First-principles data

| formula | space group | system | theory | remark | volume [Å³ per atom] | measured |
|---|---|---|---|---|---|---|
| C3Nb2Zr2 | C2/m, #12 | - | r2SCAN meta-GGA | - | 13.8 | - |
| Sc2SeTe2 | R3m, #160 | +1.2% biaxial strain in the (0001) plane | r2SCAN+rVV10 | - | 28.4 | - |
| mohite (dicopper tin trisulfide) | - | - | revPBE | - | 21.2 | volume = 20.06 Å³/atom (293 K, diffraction) |
| ordered LaGe0.25Si0.75 | Pmm2, #25 | +1.5% biaxial strain in the (001) plane | r2SCAN meta-GGA | - | 26.8 | - |
| PdTe2 (palladium ditelluride) | P-3m1, #164 | - | r2SCAN meta-GGA | - | 25.1 | volume = 23.90 Å³/atom (113 K, diffraction) |
| ZnGeP2 (zinc germanium diphosphide) | Pmn21, #31 | - | HSE06 hybrid DFT | - | 20.2 | ZnGeP2 (I-42d): volume = 20.05 Å³/atom (diffraction) |
| GeZr5 | P-62m, #189 | - | r2SCAN+rVV10 | - | 21.5 | - |
| InScAl3N5 | R3m | -1.2% uniaxial strain along [0001] | MACE-MPA-0 (machine-learned potential) | - | 12.4 | - |
| KVCl3 | P63/mmc | - | HSE06 hybrid DFT | not the ground state | 26.4 | - |
| Bi2OS2 | P4/nmm | - | PET-MAD-S 1.6+D3(BJ) (machine-learned potential) | - | 21.6 | - |
| BGaTi | P-6m2, #187 | +1% biaxial strain in the (0001) plane | DFT (PBEsol) | - | 12.1 | - |
| BaHgO2 | P63/mmc, #194 | - | LAK | - | 24.5 | BaHgO2 (P6322): volume = 20.59 Å³/atom (diffraction) |